{"compound": "Cu2GeSe3", "space_group": "Cc, No. 9", "expt.": "band gap 0.81 eV (300 K, optical absorption edge)", "method": "DFT (r2SCAN)", "computed smallest direct band-gap energy Eg,dir [eV]": 0.12}
{"compound": "Fe2P2O7", "space_group": "P-1", "method": "hybrid DFT (HSE06)", "computed smallest direct band-gap energy Eg,dir [eV]": 4.24}
{"compound": "Nb2MoO8", "space_group": "P1", "method": "hybrid DFT (HSE06)", "computed smallest direct band-gap energy Eg,dir [eV]": 3.80, "bandgap calculated with spin–orbit coupling (SOC) [eV]": 3.30}
{"compound": "Ba3TiNb4O15", "space_group": "Pc, No. 7", "method": "DFT (r2SCAN)", "computed smallest direct band-gap energy Eg,dir [eV]": 3.15}
{"compound": "C7H9CuNO7P2", "space_group": "P-1, No. 2", "method": "hybrid DFT (HSE06)", "computed smallest direct band-gap energy Eg,dir [eV]": 3.58}
{"compound": "C6H4Cl2N2O2", "space_group": "P21/c", "method": "hybrid DFT (HSE06)", "computed smallest direct band-gap energy Eg,dir [eV]": 2.52, "bandgap calculated with spin–orbit coupling (SOC) [eV]": 2.49}
{"compound": "CsLiPaTe3", "space_group": "P21/m", "method": "hybrid DFT (HSE06)", "computed smallest direct band-gap energy Eg,dir [eV]": 2.17}
{"compound": "TlGeTaO5", "space_group": "Pnma, No. 62", "method": "hybrid DFT (HSE06)", "computed smallest direct band-gap energy Eg,dir [eV]": 4.30, "bandgap calculated with spin–orbit coupling (SOC) [eV]": 4.01}
{"compound": "BaB4O7", "space_group": "Pnma, No. 62", "method": "hybrid DFT (HSE06)", "computed smallest direct band-gap energy Eg,dir [eV]": 8.54, "bandgap calculated with spin–orbit coupling (SOC) [eV]": 8.40}
{"compound": "FrH", "space_group": "Pm-3m", "method": "hybrid DFT (HSE06)", "computed smallest direct band-gap energy Eg,dir [eV]": 3.26, "bandgap calculated with spin–orbit coupling (SOC) [eV]": 3.22, "computed smallest direct gap including spin–orbit coupling (SOC) [eV]": 3.22}
{"compound": "CuZnAs2O7", "space_group": "P21/c, No. 14", "method": "hybrid DFT (HSE06)", "computed smallest direct band-gap energy Eg,dir [eV]": 4.31}
{"compound": "ordered TlBr0.5Cl0.5", "space_group": "Fm-3m, No. 225", "method": "hybrid DFT (HSE06)", "computed smallest direct band-gap energy Eg,dir [eV]": 2.52, "bandgap calculated with spin–orbit coupling (SOC) [eV]": 1.93, "computed smallest direct gap including spin–orbit coupling (SOC) [eV]": 2.34}